Calculated properties

crystal; space group; system; theory; remark; result; lab value
ScTiN2; P4/mmm; -; PBEsol+DMFT; -; electronic heat capacity coefficient γ 3.164 mJ/(mol K²); -
Sc2Ir3Al; P63/mmc; -; r2SCAN meta-GGA; -; "energy above hull 84 meV/atom; cohesive energy 6.52 eV/atom; states at Fermi level 0.39 per eV per atom; unenhanced Sommerfeld coefficient 5.52 mJ/(mol K²); density 11.8 g/cm³; formation energy with spin-orbit coupling -1.015 eV/atom"; -
cubic RhNiAl2; Fm-3m; -; PBEsol+DMFT; -; electronic heat capacity coefficient γ 6.132 mJ/(mol K²); -
CrCo5Ga4; P4/mmm; -; r2SCAN meta-GGA; -; "energy above hull 30 meV/atom; cohesive energy 3.97 eV/atom; states at Fermi level 0.38 per eV per atom; unenhanced Sommerfeld coefficient 8.9 mJ/(mol K²); density 8.96 g/cm³"; -
SrInGa; Imm2; -; r2SCAN meta-GGA; -; "energy above hull 56 meV/atom; cohesive energy 2.90 eV/atom; states at Fermi level 0.21 per eV per atom; unenhanced Sommerfeld coefficient 1.50 mJ/(mol K²); density 5.64 g/cm³"; -
tetragonal Ni2MnGe; P4/mmm; -; r2SCAN meta-GGA; -; "energy above hull 50 meV/atom; cohesive energy 4.36 eV/atom; states at Fermi level 0.44 per eV per atom; unenhanced Sommerfeld coefficient 4.12 mJ/(mol K²); density 8.40 g/cm³"; -
tetragonal Mg2Zn; I4/mcm; -; r2SCAN meta-GGA; -; "energy above hull 5 meV/atom; cohesive energy 1.71 eV/atom; states at Fermi level 0.37 per eV per atom; unenhanced Sommerfeld coefficient 2.61 mJ/(mol K²); density 3.25 g/cm³"; -
monoclinic Ba4Sn2O; P21/m; -; r2SCAN meta-GGA; -; "energy above hull 90 meV/atom; cohesive energy 3.81 eV/atom; states at Fermi level 0.13 per eV per atom; unenhanced Sommerfeld coefficient 2.10 mJ/(mol K²); density 4.83 g/cm³; formation energy with spin-orbit coupling -1.314 eV/atom"; -
CuBi-based alloy with site fractions of 6/12 Ni on the Cu sublattice and 1/12 Zn on the Bi sublattice; -; -; r2SCAN meta-GGA; it fails the test of stability; "volume change on forming from the elements -8.98 %; heat of formation 0.0515 eV/atom; energy above competing phases 0.073 eV/atom"; -
orthorhombic RuNi4 (010); Immm; 5.3 Å slab; PBEsol+DMFT; -; electronic heat capacity coefficient γ 54.60 mJ/(mol K²); -
tetragonal CoGaGe; P4/nmm; -; PBEsol+DMFT; -; electronic heat capacity coefficient γ 5.514 mJ/(mol K²); -
orthorhombic Nb2CoRh5; Amm2; -; r2SCAN meta-GGA; -; "energy above hull 11 meV/atom; cohesive energy 6.08 eV/atom; states at Fermi level 0.55 per eV per atom; unenhanced Sommerfeld coefficient 10.32 mJ/(mol K²); density 11.11 g/cm³"; -
monoclinic Ba3AuSn3; C2/m; -; r2SCAN meta-GGA; -; "energy above hull 29 meV/atom; cohesive energy 3.56 eV/atom; states at Fermi level 0.40 per eV per atom; unenhanced Sommerfeld coefficient 6.65 mJ/(mol K²); density 6.33 g/cm³; formation energy with spin-orbit coupling -0.804 eV/atom"; -
CoSb phase; -; -; r2SCAN meta-GGA; -; "volume change on forming from the elements -17.4 %; heat of formation -8.00 kJ/mol; energy above competing phases 11.2 kJ/mol"; -
orthorhombic La3Zn2In; Cmmm; -; r2SCAN meta-GGA; -; "energy above hull 35 meV/atom; cohesive energy 3.27 eV/atom; states at Fermi level 1.16 per eV per atom; unenhanced Sommerfeld coefficient 16.38 mJ/(mol K²); density 6.51 g/cm³"; -
orthorhombic CeNiGa; Pnma; -; r2SCAN meta-GGA; -; "energy above hull 26 meV/atom; cohesive energy 4.40 eV/atom; states at Fermi level 1.18 per eV per atom; unenhanced Sommerfeld coefficient 8.34 mJ/(mol K²); density 8.11 g/cm³"; -
trigonal BaIn2Ge2; P-3m1; -; r2SCAN meta-GGA; -; "energy above hull 0.0 meV/atom; cohesive energy 3.36 eV/atom; states at Fermi level 0.07 per eV per atom; unenhanced Sommerfeld coefficient 0.85 mJ/(mol K²); density 5.97 g/cm³"; -
tetragonal NbRh; P4/mmm; -; PBEsol+DMFT; -; electronic heat capacity coefficient γ 4.296 mJ/(mol K²); -
orthorhombic Hf2RuN; Immm; -; PBEsol+DMFT; -; electronic heat capacity coefficient γ 7.864 mJ/(mol K²); -
hexagonal Y3Mg3AuZn2; P-62m; -; r2SCAN meta-GGA; -; "energy above hull 1 meV/atom; cohesive energy 3.11 eV/atom; states at Fermi level 0.81 per eV per atom; unenhanced Sommerfeld coefficient 17.19 mJ/(mol K²); density 5.43 g/cm³; formation energy with spin-orbit coupling -0.465 eV/atom"; -
tetragonal Ti4CuGa5; P4/m; -; r²SCAN, harmonic, at constant volume; -; harmonic heat capacity at 298 K by r2SCAN 232 J/(mol K); -
cotunnite-type MnF2; Pnma; -; r²SCAN+U; -; "isochoric heat capacity (50 K) 11.1 J/(mol K); isochoric heat capacity (100 K) 32.7 J/(mol K); isochoric heat capacity (200 K) 57.0 J/(mol K); isochoric heat capacity (298 K) 65.7 J/(mol K); isochoric heat capacity (600 K) 72.3 J/(mol K); isochoric heat capacity (1000 K) 73.8 J/(mol K)"; MnF2 (rutile, P42/mnm): heat capacity 67.8 J/(mol K) (298 K)
amorphous germanium-tellurium-selenium (36 at.% Ge, 35 at.% Te and 29 at.% Se); -; -; r²SCAN+rVV10; a learned potential made the glass; "vibrational entropy at 300 K 5.22 k_B per atom; zero-point energy 24.1 meV/atom"; -
rhombohedral SrCoGe2 (11-20); R-3m; 6.0 Å slab; PBEsol+DMFT; -; electronic heat capacity coefficient γ 15.524 mJ/(mol K²); -
tetragonal La2Pd3PtGe4; P-4m2; -; r2SCAN meta-GGA; -; "energy above hull 27 meV/atom; cohesive energy 5.05 eV/atom; states at Fermi level 0.56 per eV per atom; unenhanced Sommerfeld coefficient 13.1 mJ/(mol K²); density 9.23 g/cm³; formation energy with spin-orbit coupling -0.906 eV/atom"; -
Sc4AgGaAl2; R-3m; -; r2SCAN meta-GGA; -; "energy above hull 45 meV/atom; cohesive energy 4.07 eV/atom; states at Fermi level 0.71 per eV per atom; unenhanced Sommerfeld coefficient 13.36 mJ/(mol K²); density 4.39 g/cm³"; -
AlB2-type magnesium diboride (MgB2); P6/mmm; -; r2SCAN meta-GGA; -; "vibrational entropy (50 K) 0.3 J/(mol K); vibrational entropy (100 K) 3.6 J/(mol K); vibrational entropy (200 K) 18.0 J/(mol K); vibrational entropy (298 K) 34.2 J/(mol K); vibrational entropy (600 K) 75.0 J/(mol K); vibrational entropy (1000 K) 110.1 J/(mol K)"; standard entropy 8.6 cal/(mol K) (298 K)
VAl4; Im-3m; -; PBEsol+DMFT; -; electronic heat capacity coefficient γ 29.500 mJ/(mol K²); -
BaZrO3; I4/mcm; -; r2SCAN meta-GGA; -; "isochoric heat capacity (50 K) 24.5 J/(mol K); isochoric heat capacity (100 K) 55.5 J/(mol K); isochoric heat capacity (200 K) 89.0 J/(mol K); isochoric heat capacity (298 K) 104.0 J/(mol K); isochoric heat capacity (600 K) 118.5 J/(mol K); isochoric heat capacity (1000 K) 122.5 J/(mol K)"; BaZrO3 (Pm-3m): heat capacity 101.7 J/(mol K) (powder, 298.15 K, drop calorimetry)
rhombohedral Ag6ZrF12; R-3; -; r2SCAN meta-GGA; -; "vibrational entropy (50 K) 114 J/(mol K); vibrational entropy (100 K) 279 J/(mol K); vibrational entropy (200 K) 524 J/(mol K); vibrational entropy (298 K) 692 J/(mol K); vibrational entropy (600 K) 1007 J/(mol K); vibrational entropy (1000 K) 1246 J/(mol K)"; -
HfVSeTe3; Pm; -; PBEsol+DMFT; -; electronic heat capacity coefficient γ 39.492 mJ/(mol K²); -
rhombohedral LaRuIr2Al4; R-3m; -; r2SCAN meta-GGA; -; "energy above hull 63 meV/atom; cohesive energy 5.71 eV/atom; states at Fermi level 0.41 per eV per atom; unenhanced Sommerfeld coefficient 7.68 mJ/(mol K²); density 8.76 g/cm³; formation energy with spin-orbit coupling -0.845 eV/atom"; -